Simulation summary

## Ba₂TlNbO₆ (R3̄, #148), +1.6% strain applied along the [0001] axis
HSE results
electron effective mass m*: 0.35 m₀

## Mg₃Cr₂S₆ (P3̄1c, #163)
r²SCAN results
net magnetization: 0.00 μ_B/atom

## CrAm₂TaO₆ (C2/m, #12)
r²SCAN+U results
product of resistivity and electron mean free path along the least favourable axis: 497 ×10⁻¹⁶ Ω m²
spin polarization of the current: 100 %

## Ba₂Pt₂Au₂BiAsP₂ (P4mm, #99)
MACE-MPA-0 (machine-learned potential) results
remark: without LO-TO splitting
highest-frequency Γ mode without LO–TO splitting: 239 cm^-1

## thortveitite-type Cd2As2O7 (C2/m)
r²SCAN results
dE_g/dP: 30.7 meV/GPa
calculated volume deformation potential of the band gap a_V: -3.12 eV
calculated dE_g^dir/d ln V: -5.76 eV
incompressibility K: 102 GPa

## orthorhombic silicon disulfide, under biaxial strain of -4.5% in the (010) plane
r²SCAN+D3(BJ) results
mean atomic volume: 23.0 Å^3/atom
lab value: unstrained SiS2 (Ibam): volume = 24.96 Å³/atom (diffraction)

## theta-alumina (C2/m, #12), at p = 4.5 GPa
DD-r²SCANH results
calculated direct band gap: 9.001 eV
lab value: Al2O3 (α, R-3c) at ambient pressure: band gap = 8.8 eV (direct)

## bilayer Ni2AsTe2
r²SCAN+rVV10 results
out-of-plane interlayer stiffness: 40.6 GPa/nm
shear stiffness K_s: 11.1 GPa/nm
interlayer gap between outermost atomic planes: 3.368 Å

## Zr₆Ru₅Ir (Immm, #71)
r²SCAN results
average volume of zirconium atoms by Bader partitioning: 12.9 Å3
average volume of ruthenium atoms by Bader partitioning: 21.4 Å3
average volume of iridium atoms by Bader partitioning: 23.9 Å3

## palladium triphosphide (PdP₃) (Im3̄, #204)
r²SCAN results
energy below which phonons contribute half of the electrical resistivity at 77 K: 18 meV

## Pd6AgAl (P4/mmm)
r²SCAN results
average volume of palladium atoms by Bader partitioning: 16.3 Å3
average volume of silver atoms by Bader partitioning: 15.1 Å3
average volume of aluminum atoms by Bader partitioning: 6.8 Å3

## Fe₅Ge (P3̄m1, #164)
GGA-PBEsol results
300 K current-weighted mean free path of conduction electrons: 7.7 nm
current spin polarization (majority spin positive): 44 %

## BeSnAsP (Cc, #9)
r²SCAN results
net magnetization: 0.00 μ_B/atom

## Rb₄RhSbBr₁₂ (P4/mmm, #123)
r²SCAN+rVV10 results
rubidium electric field gradient (V_zz): -1.12 ×10²¹ V/m²
quadrupole asymmetry parameter for rubidium: 0.44
absolute value of eQV_zz/h at the rubidium nucleus: 3.61 MHz
frequency of the uppermost Rb NQR line: 1.86 MHz
antimony electric field gradient (V_zz): 0.06 ×10²¹ V/m²
quadrupole asymmetry parameter for antimony: 0.00

## (011̄2)-oriented MgHfN₂ surface (P3m1, #156)
r²SCAN results
surface energy σ: 1.64 J/m2

## orthorhombic beryllium aluminate (100)/hexagonal molybdenum disulfide (0001)
r²SCAN+rVV10 results
work of separation: 0.62 J/m2
shortest interatomic distance across the interface: 2.46 Å
interfacial dipole: 0.58 eV